Calculated properties

r2SCAN+rVV10 predicts that CrCo₂O₆ [P-31m] has a bulk elastic modulus of 82 GPa.

PBE+U gives FeAg₂F₄ [P4₁22] a volume of 16 A^3/atom.

DFT (PBE) gives α-LiAlO2 [R-3m] (-0.5% uniaxial strain along [0001]) a static dielectric constant of 12.

DFT (PBEsol) predicts that In₃P₂Sb [I-4m2] (on the lattice of In3P2As) has a theoretical bandgap of 0.2 eV.

DFT (PBEsol) gives Pd₂Rh(0001) [P-3m1] (6.7 Å film) a workfunction of 5.2 eV.

GW (G0W0@PBE) gives LiF [Fm-3m] (+0.5% biaxial strain in the (111) plane) a theoretical Eg (direct) of 13.43 eV. In the lab, unstrained LiF (Fm-3m) shows a band gap of 13.6 eV (direct).

DFT (PBEsol) gives In₂AcLa₅ [I4/mmm] an Allen–Dynes logarithmic average frequency of 7.0 meV, a London magnetic penetration depth of the defect-free crystal of 78 nm, a ξ_clean of 16 nm, a relative spread of the superconducting gap Δk across the Fermi surface of 23 %, a product λ⟨ω²⟩ of EPC constant and mean square phonon frequency of 94 meV² and a clean-limit depairing current density of 102 MA/cm².

HSE06 hybrid DFT gives ordered AuBr₀.₅Cl₀.₅ [Pmma] a theoretical smallest valence-to-conduction band separation at the same k-point of 2.72 eV.

LDA gives H in Rh with 10 ppm of Pt impurities (+0.8 GPa, 140 °C) (remark: positive pressure is hydrostatic tension) a migration energy of 0.551 eV, a binding energy to the trap of 0.0132 eV, a decimal logarithm of the apparent diffusion coefficient in square metres per second of -13.05 and a log₁₀[Φ/(mol m⁻¹ s⁻¹ Pa^(−1/2))] of -12.76.

r2SCAN+rVV10 predicts that PtCu₂Br₆ [P-31m] has an electron band mass of 0.53 m0.

DFT (PBEsol) predicts that rhombohedral GeSe has a crystal density of 5.780 g/cm^3, an average nearest-neighbor distance of 2.665 Å, a lattice parameter a of 3.915 Å, a unit cell dimension c of 9.842 Å and a mean distance d_avg of the 6 nearest atoms from the Se site of 2.799 Å. Measurements on it find c = 10.01 Å (powder XRD). Measurements on GeSe (orthorhombic, Pnma) find a density of 5.529 g/cm³.

isotropic Eliashberg theory in r2SCAN gives D019 Al₃Y [P6₃/mmc] a r2SCAN superconducting transition temperature from isotropic Eliashberg theory of 0.0 K.

r2SCAN+rVV10 gives As₂O₅ [P2₁2₁2₁] an enthalpy of formation of -1.3 eV per atom. In experiments on it, the formation enthalpy is -221.1 kcal/mol (298 K).

r2SCAN meta-GGA gives Ta5W4Sn [R-3m] a volume of 17 A^3/atom.

r2SCAN+rVV10 predicts that Sr5Cu2F12 [P4/mmm] has an enthalpy of formation of -3.6 eV per atom.

DFT (PBE) predicts that Co₂AgTa [P4/mmm] (on the lattice of TaRuCo2) has a net magnetic moment μ of 0.0 μ_B/atom.